When EuC$_2$ in C2/c is calculated with r²SCAN, the bulk over shear modulus is 1.80, the longitudinal sound speed is 3.97 km/s, the transverse sound speed is 2.24 km/s, the mean sound speed is 2.49 km/s, the Debye temperature is 289 K and the minimum lattice thermal conductivity is 0.71 W/(m K).
We ran r²SCAN on GaInS$_3$ in P6$_1$ and found that its largest longitudinal e is 0.06 C/m², its largest longitudinal d is 1.2 pC/N, its largest shear d is 1.6 pC/N, its size of hydrostatic d is 0.4 pC/N, its largest longitudinal g is 10.4 mV m/N and its largest thickness coupling k2 is 0.1 %.
When W$_4$TaN$_5$ in Amm2 is calculated with MACE-MPA-0 (machine-learned potential), the lowest optical phonon at the zone centre (negative if imaginary) is 112.9 cm⁻¹.
We ran HSE on half-Heusler PtYSb and found that its calculated least direct gap is 0.79 eV. Experiment gives PtYSb (F-43m) a band gap of 0.16 eV (high-temperature resistivity).
We ran r²SCAN+rVV10 on Cs$_6$OS$_2$ in P2$_1$/c and found that its formation energy is -1.2 eV/atom.
When Zn$_2$MgN$_2$ in P$\bar{3}$m1 is calculated with r²SCAN, the volume is 11 Å³/atom.
When ordered Hf$_{0.5}$Zr$_{0.5}$Au$_3$ in Pmm2 is calculated with r²SCAN, the resistivity times mean free path along worst axis is 20.8 ×10⁻¹⁶ Ω m².
We ran GGA-PBEsol on HgZr$_2$ScN in P4/mmm and found that its lowest optical phonon at the zone centre (negative if imaginary) is 104.0 cm⁻¹.
When SnZn$_2$Y$_5$ in I4/mcm is calculated with r²SCAN, the volume is 26 Å³/atom.
We ran MACE-MPA-0 (machine-learned potential) on HgAg$_2$O$_4$ in I4$_1$/a and found that its bulk modulus is 80 GPa.
When Zn$_2$Ir$_4$KAs$_2$ in P4/mmm is calculated with a learned potential, on slabs that it relaxed and DFT didn't, the mean surface energy of the equilibrium shape, from slabs that a learned potential relaxed and DFT didn't is 0.98 J/m², the share of the equilibrium shape on its main form of face, from slabs that a learned potential relaxed and DFT didn't is 54 %, the flatness of the equilibrium shape, from slabs that a learned potential relaxed and DFT didn't is 2.79, the elongation of the equilibrium shape, from slabs that a learned potential relaxed and DFT didn't is 1 and the sphericity of the equilibrium shape, from slabs that a learned potential relaxed and DFT didn't is 0.78.
When Mo$_3$Sb$_7$ in Im$\bar{3}$m is calculated with r²SCAN, the highest phonon frequency is 246 cm-1, the mean phonon frequency is 140 cm-1, the Debye temperature of the mean phonon frequency is 268 K, the widest phonon gap is 14 cm-1, the zero point energy is 26.0 meV/atom and the isochoric specific heat at 298 K is 0.210 J/(g K). As measured, it has a Debye temperature of 283 K (polycrystal, calorimetric, relaxation calorimetry).
We ran r²SCAN and r²SCAN+rVV10 on ErKS$_2$ in R$\bar{3}$m and found that its highest polar longitudinal frequency is 307 cm-1.
We ran r²SCAN+U on V$_6$CrMg$_6$LiO$_{14}$ in R$\bar{3}$ and found that its volume is 10 Å³/atom.
When the neutral V$_{O}$ defect in double perovskite NbLa$_2$LiO$_6$ (O-rich regime) is calculated with HSE, the formation energy is 6.3 eV.
When GeAsSe(001) with a SiC(100) (F$\bar{4}$3m) overlayer is calculated with r²SCAN+rVV10, the shortest distance across is 1.85 Å.
We ran r²SCAN+rVV10 on LuCoC2 in Amm2 and found that its net magnetic moment is 0.0 μB/atom.
When C$_{20}$H$_{22}$N$_4$O$_6$S$_2$ in P$\bar{1}$ is calculated with r²SCAN+rVV10, the bulk over shear modulus is 3.30, the longitudinal sound speed is 3.73 km/s, the transverse sound speed is 1.73 km/s, the mean sound speed is 1.95 km/s, the Debye temperature is 272 K and the minimum lattice thermal conductivity is 0.87 W/(m K).
When InMg$_2$Sr$_6$ in Fmmm is calculated with r²SCAN, the magnetisation is 0.009 T and the spin polarisation at Fermi level is 3 %.
We ran r²SCAN+rVV10 on I4/mcm V5Si3(101) on C2/m Nb6C5(11-1) and found that its work of separation is 4.67 J/m², its shortest distance across is 1.96 Å and its contact potential is 0.238 eV.
We ran GGA-PBEsol on LiAlW2O8 in P-3m1 and found that its median energy of the optical transitions is 7.939 eV.
We ran PET-OMat-S (machine-learned potential) on Pt$_3$Hf$_2$Ca in P4/mmm and found that its volume is 20 Å³/atom.
When GaAu$_4$Ag$_5$ in P$\bar{1}$ is calculated with r²SCAN, the electrons per atom (filled shells, Ga 4p) is 2.5 and the band centre from the Fermi level (filled shells, Ga 4p) is -3.82 eV.
When GaPtMg$_2$Ba in P4/mmm is calculated with r²SCAN, the field gradient's asymmetry (Ga) is 0.00, the quadrupole coupling size (Ga) is 76.7 MHz and the highest NQR line (Ga) is 38.4 MHz.